Simulation summary

Within r²SCAN, AuNiLa4 (space group P21/m) is found to have an energy above the convex hull of 30 meV/atom, an atomization energy per atom of 4.36 eV per atom, a D(EF) of 0.88 per eV per atom, a band-structure Sommerfeld coefficient γ_band of 12.48 mJ/(mol K²), a mass density of 7.45 g/cm³ and a ΔHf (incl. SOC) of -0.402 eV per atom. IrYLa2Sr (space group P4/mmm) was studied in r²SCAN, where its energy above the convex hull equals 85 meV/atom, its atomization energy per atom equals 4.54 eV per atom, its D(EF) equals 0.98 per eV per atom, its band-structure Sommerfeld coefficient γ_band equals 11.60 mJ/(mol K²), its mass density equals 5.79 g/cm³ and its ΔHf (incl. SOC) equals -0.352 eV per atom. rock-salt TiC (space group Fm-3m) was studied in r²SCAN, where its energy above the convex hull equals 0.0 meV/atom, its atomization energy per atom equals 7.13 eV per atom, its D(EF) equals 0.12 per eV per atom, its band-structure Sommerfeld coefficient γ_band equals 0.58 mJ/(mol K²) and its mass density equals 4.91 g/cm³. As measured, it has a cohesive energy of 7.3 eV per atom (rock salt), a Sommerfeld coefficient of 0.51 mJ/(mol K²) (B1 (NaCl type)) and a density of 4.92 g/cm³ (298 K). Within r²SCAN, Cr2B (dichromium boride) (space group C2/m) is found to have an energy above the convex hull of 115 meV/atom, an atomization energy per atom of 4.56 eV per atom, a D(EF) of 0.65 per eV per atom, a band-structure Sommerfeld coefficient γ_band of 4.59 mJ/(mol K²) and a mass density of 6.81 g/cm³. When Cr2B (Fddd) is measured, the Sommerfeld coefficient is 11.1 mJ/(mol K²) (from 2 to 10 K, from the heat capacity, on a polycrystal). When Cr2B (phase not stated) is measured, the density is 6.57 g/cm³ (X-ray density). Within r2SCAN+rVV10, BiBa6S2I3 (space group C2/m) is found to have an energy above the convex hull of 8 meV/atom, an atomization energy per atom of 4.09 eV per atom, a D(EF) of 0.38 per eV per atom, a band-structure Sommerfeld coefficient γ_band of 10.9 mJ/(mol K²), a mass density of 5.19 g/cm³ and a ΔHf (incl. SOC) of -1.876 eV per atom. Within r²SCAN, Sc2CoZn (space group P4/mmm) is found to have an energy above the convex hull of 0.0 meV/atom, an atomization energy per atom of 3.94 eV per atom, a D(EF) of 0.51 per eV per atom, a band-structure Sommerfeld coefficient γ_band of 4.84 mJ/(mol K²) and a mass density of 5.19 g/cm³. Within r²SCAN, SnGa5Ba5 (space group P-6m2) is found to have an energy above the convex hull of 10 meV/atom, an atomization energy per atom of 3.12 eV per atom, a D(EF) of 0.45 per eV per atom, a band-structure Sommerfeld coefficient γ_band of 11.8 mJ/(mol K²), a mass density of 5.55 g/cm³ and a ΔHf (incl. SOC) of -0.605 eV per atom. Mg4Rh5Ir (space group P4/mmm) was studied in r²SCAN, where its energy above the convex hull equals 92 meV/atom, its atomization energy per atom equals 4.42 eV per atom, its D(EF) equals 0.59 per eV per atom, its band-structure Sommerfeld coefficient γ_band equals 13.8 mJ/(mol K²), its mass density equals 9.14 g/cm³ and its ΔHf (incl. SOC) equals -0.305 eV per atom. Al17Cr12 (space group I-43m) was studied in r²SCAN, where its energy above the convex hull equals 220 meV/atom, its atomization energy per atom equals 3.55 eV per atom, its D(EF) equals 0.49 per eV per atom, its band-structure Sommerfeld coefficient γ_band equals 33.6 mJ/(mol K²) and its mass density equals 4.18 g/cm³. Within r2SCAN+rVV10, Eu2Sr2Sb2O (space group I4/mmm) is found to have an energy above the convex hull of 0.0 meV/atom, an atomization energy per atom of 4.31 eV per atom, a D(EF) of 0.07 per eV per atom, a band-structure Sommerfeld coefficient γ_band of 1.19 mJ/(mol K²), a mass density of 6.02 g/cm³ and a ΔHf (incl. SOC) of -1.869 eV per atom. Within r2SCAN+rVV10, Pu3BrCl7 (space group P3m1) is found to have an energy above the convex hull of 126 meV/atom, an atomization energy per atom of 4.29 eV per atom, a D(EF) of 0.92 per eV per atom, a band-structure Sommerfeld coefficient γ_band of 23.8 mJ/(mol K²), a mass density of 4.84 g/cm³ and a ΔHf (incl. SOC) of -2.264 eV per atom. PdCsTe (space group C2/m) was studied in r2SCAN+rVV10, where its energy above the convex hull equals 16 meV/atom, its atomization energy per atom equals 3.38 eV per atom, its D(EF) equals 0.32 per eV per atom, its band-structure Sommerfeld coefficient γ_band equals 2.25 mJ/(mol K²), its mass density equals 5.77 g/cm³ and its ΔHf (incl. SOC) equals -0.800 eV per atom. Within r²SCAN, LaSbO (space group C2/m) is found to have an energy above the convex hull of 7 meV/atom, an atomization energy per atom of 5.57 eV per atom, a D(EF) of 0.016 per eV per atom, a band-structure Sommerfeld coefficient γ_band of 0.12 mJ/(mol K²), a mass density of 6.43 g/cm³ and a ΔHf (incl. SOC) of -2.471 eV per atom. Sr8Cu3In4N5 (space group Immm) was studied in r²SCAN, where its energy above the convex hull equals 0.0 meV/atom, its atomization energy per atom equals 3.61 eV per atom, its D(EF) equals 0.15 per eV per atom, its band-structure Sommerfeld coefficient γ_band equals 7.0 mJ/(mol K²) and its mass density equals 5.26 g/cm³. When Sr8Cu3In4N5 (Immm) is measured, the density is 5.26 g/cm³ (orthorhombic, single crystal, calculated from X-ray cell). Within r²SCAN, CrVGeC (space group P-3m1) is found to have an energy above the convex hull of 18 meV/atom, an atomization energy per atom of 5.21 eV per atom, a D(EF) of 0.51 per eV per atom, a band-structure Sommerfeld coefficient γ_band of 4.84 mJ/(mol K²) and a mass density of 6.55 g/cm³. PbCuTm (space group P63mc) was studied in r²SCAN (remark: 4f levels left out), where its energy above the convex hull equals 30 meV/atom, its D(EF) equals 0.12 per eV per atom, its band-structure Sommerfeld coefficient γ_band equals 0.84 mJ/(mol K²), its mass density equals 11.27 g/cm³ and its ΔHf (incl. SOC) equals -0.484 eV per atom. Al2AgFe (space group P4/mmm) was studied in r²SCAN, where its energy above the convex hull equals 41 meV/atom, its atomization energy per atom equals 3.83 eV per atom, its D(EF) equals 0.30 per eV per atom, its band-structure Sommerfeld coefficient γ_band equals 2.84 mJ/(mol K²) and its mass density equals 6.46 g/cm³. Ca3Ag3In8 (space group Immm) was studied in r²SCAN, where its energy above the convex hull equals 18 meV/atom, its atomization energy per atom equals 2.82 eV per atom, its D(EF) equals 0.24 per eV per atom, its band-structure Sommerfeld coefficient γ_band equals 8.0 mJ/(mol K²) and its mass density equals 6.65 g/cm³. Within r²SCAN, La2NS (space group C2/m) is found to have an energy above the convex hull of 81 meV/atom, an atomization energy per atom of 5.82 eV per atom, a D(EF) of 0.35 per eV per atom, a band-structure Sommerfeld coefficient γ_band of 3.28 mJ/(mol K²) and a mass density of 6.03 g/cm³. Within r²SCAN, Sn4GaAu5 (space group P1) is found to have an energy above the convex hull of 60 meV/atom, an atomization energy per atom of 3.39 eV per atom, a D(EF) of 0.37 per eV per atom, a band-structure Sommerfeld coefficient γ_band of 8.7 mJ/(mol K²), a mass density of 11.91 g/cm³ and a ΔHf (incl. SOC) of -0.091 eV per atom. CrInSe2 (space group R3m) was studied in r²SCAN, where its energy above the convex hull equals 65 meV/atom, its atomization energy per atom equals 3.38 eV per atom, its D(EF) equals 0.15 per eV per atom, its band-structure Sommerfeld coefficient γ_band equals 1.36 mJ/(mol K²) and its mass density equals 5.90 g/cm³. RbPdNp2S4 (space group Cmcm) was studied in r²SCAN, where its energy above the convex hull equals 7 meV/atom, its atomization energy per atom equals 4.90 eV per atom, its D(EF) equals 0.21 per eV per atom, its band-structure Sommerfeld coefficient γ_band equals 3.92 mJ/(mol K²), its mass density equals 6.67 g/cm³ and its ΔHf (incl. SOC) equals -1.686 eV per atom. Ce4Rh12Si (space group Im-3m) was studied in r²SCAN, where its energy above the convex hull equals 0.0 meV/atom, its atomization energy per atom equals 5.80 eV per atom, its D(EF) equals 0.94 per eV per atom, its band-structure Sommerfeld coefficient γ_band equals 37.7 mJ/(mol K²) and its mass density equals 10.81 g/cm³. Within r²SCAN, AmPa4O10 (space group R-3m) is found to have an energy above the convex hull of 21 meV/atom, an atomization energy per atom of 7.57 eV per atom, a D(EF) of 0.50 per eV per atom, a band-structure Sommerfeld coefficient γ_band of 17.5 mJ/(mol K²), a mass density of 10.81 g/cm³ and a ΔHf (incl. SOC) of -3.845 eV per atom. Co4UB (space group P6/mmm) was studied in r²SCAN, where its energy above the convex hull equals 12 meV/atom, its atomization energy per atom equals 5.29 eV per atom, its D(EF) equals 1.02 per eV per atom, its band-structure Sommerfeld coefficient γ_band equals 14.40 mJ/(mol K²), its mass density equals 11.22 g/cm³ and its ΔHf (incl. SOC) equals -0.223 eV per atom. Within r²SCAN, Al4RhSc5 (space group P4/mmm) is found to have an energy above the convex hull of 26 meV/atom, an atomization energy per atom of 4.59 eV per atom, a D(EF) of 0.43 per eV per atom, a band-structure Sommerfeld coefficient γ_band of 10.1 mJ/(mol K²) and a mass density of 3.88 g/cm³. Sr2Ru2Si2C (space group C2/m) was studied in r²SCAN, where its energy above the convex hull equals 35 meV/atom, its atomization energy per atom equals 5.29 eV per atom, its D(EF) equals 0.28 per eV per atom, its band-structure Sommerfeld coefficient γ_band equals 4.69 mJ/(mol K²) and its mass density equals 5.31 g/cm³. GaPt2Zr2 (space group C2/c) was studied in r²SCAN, where its energy above the convex hull equals 112 meV/atom, its atomization energy per atom equals 6.13 eV per atom, its D(EF) equals 0.85 per eV per atom, its band-structure Sommerfeld coefficient γ_band equals 9.95 mJ/(mol K²), its mass density equals 11.88 g/cm³ and its ΔHf (incl. SOC) equals -1.010 eV per atom. Within r²SCAN, Al3La2Ge (space group P-6m2) is found to have an energy above the convex hull of 21 meV/atom, an atomization energy per atom of 4.40 eV per atom, a D(EF) of 0.42 per eV per atom, a band-structure Sommerfeld coefficient γ_band of 5.88 mJ/(mol K²) and a mass density of 4.84 g/cm³. Within r²SCAN, ZrTiC2 (space group R-3m) is found to have an energy above the convex hull of 64 meV/atom, an atomization energy per atom of 7.33 eV per atom, a D(EF) of 0.13 per eV per atom, a band-structure Sommerfeld coefficient γ_band of 1.24 mJ/(mol K²) and a mass density of 5.83 g/cm³. Within r²SCAN, Ca7Sr2 (space group P-62m) is found to have an energy above the convex hull of 47 meV/atom, an atomization energy per atom of 1.98 eV per atom, a D(EF) of 1.18 per eV per atom, a band-structure Sommerfeld coefficient γ_band of 25.02 mJ/(mol K²) and a mass density of 1.83 g/cm³. Within r²SCAN, GaLi2K3F9 (space group P-3m1) is found to have an energy above the convex hull of 30 meV/atom, an atomization energy per atom of 3.98 eV per atom, a D(EF) of 0.20 per eV per atom, a band-structure Sommerfeld coefficient γ_band of 7.0 mJ/(mol K²) and a mass density of 3.31 g/cm³.